Palladium (Pd)
Electron affinity: 0.56 eV

Mercury (Hg)
Electron affinity: no stable anion

Cobalt (Co)
Electron affinity: 0.66 eV

Hafnium (Hf)
Electron affinity: 0.18 eV

Neodymium (Nd)
Electron affinity: 0.097 eV

Astatine (At)
Electron affinity: 2.42 eV

Tantalum (Ta)
Electron affinity: 0.33 eV

Ruthenium (Ru)
Electron affinity: 1.05 eV

Lithium (Li)
Electron affinity: 0.62 eV

Gallium (Ga)
Electron affinity: 0.30 eV